Simulation summary

crystal, space group, system, functional, result, lab value
HgSb2S4, C2/m, -, r²SCAN, V/N 26.4 Å³/atom, -
AuCd, P6_3/mmc, fixed AuSn cell, r²SCAN, N(E) within ~0.2 eV of EF 0.260 states/eV per atom; mean Fermi velocity ⟨vF⟩ 11.43 10⁵ m/s, -
beta-lithium gallate, -, -, HSE, net spin moment 0.00 Bohr magnetons per atom, -
Lu, P63/mmc, at 0.5 GPa, GGA-PBEsol, volume strain εV -0.948 %, -
LaCrGe3, P63/mmc, +1.5% uniaxial strain along [11-20], GGA-PBE, net spin moment 0.26 Bohr magnetons per atom, "unstrained LaCrGe3 (hexagonal, P63/mmc): saturation moment per atom = 0.25 μB"
PrPd2Hg4Tl3, I4/mmm, -, "a learned potential, quasi-harmonic to first order, on a structure that the potential relaxed and DFT didn't", direction-averaged linear CTE at 300 K (MLIP) 18.8 10⁻⁶/K; average Grüneisen parameter at 300 K from a machine-learning potential 2.26; MLIP-predicted isochoric thermal pressure coefficient at 300 K 3.98 MPa/K; linear thermal expansion coefficient along the a axis at 300 K from a machine-learning potential 20.8 10⁻⁶/K; coefficient of thermal expansion in the b direction at 300 K calculated with a machine learning interatomic potential 20.8 10⁻⁶/K; axial thermal expansivity (1/c)(dc/dT) at 300 K from an ML potential 14.7 10⁻⁶/K, -
Ca2Pd9Zn8, R-3m, -, r²SCAN, theoretical VBM–CBM gap 0.00 eV, -
NaLiFe2O4, Cm, -, r²SCAN+U, V/N 9.8 Å³/atom, -
Ge3SiO8, R-3, ε_biax = +2.4% in the (0001) plane, MACE-MPA-0 (machine-learned potential), V/N 8.9 Å³/atom, -
TaW7, Im-3m, -, MACE-MPA-0 (machine-learned potential), lowest Γ-point phonon frequency excluding acoustic modes (imaginary reported as negative) 134.5 cm^-1, -
xenotime-type lutetium phosphate, -, -, GGA-PBEsol, ε(0) 9.0, -
HfSSe, Cm, "two-dimensional (2D) nanosheet, 1L", PBE+D3(BJ), energy of cleavage 0.40 J m⁻², -
Ca4U2O9, P-3c1, -, r²SCAN, V/N 14.9 Å³/atom, -
Na3CeF7, Cm, -, r²SCAN, E_form -3.45 eV/atom, -
potassium hexachloromanganate(IV), Fm-3m, -, r²SCAN+U+rVV10, largest atom-resolved magnetic moment 3.15 μ_B; saturation magnetisation μ_0M_s 0.00 T; energetic preference for ferromagnetism over the lowest-lying alternative ordering -5 meV per magnetic atom, -
Th5SiSb3, P63/mcm, -, r²SCAN+rVV10, mass per unit volume 10.20 g/cm³; energy above the lowest-energy combination of other phases -35 meV atom⁻¹; E_coh per atom 5.96 eV/atom; total DOS at the Fermi energy 0.85 per eV per atom, -